Q: What does r²SCAN give for HoAlO3 (space group Pnma)?
A: The cell volume per atom is 10.1 A^3/atom.
In the lab, it shows a volume of 10.16 Å³/atom (diffraction).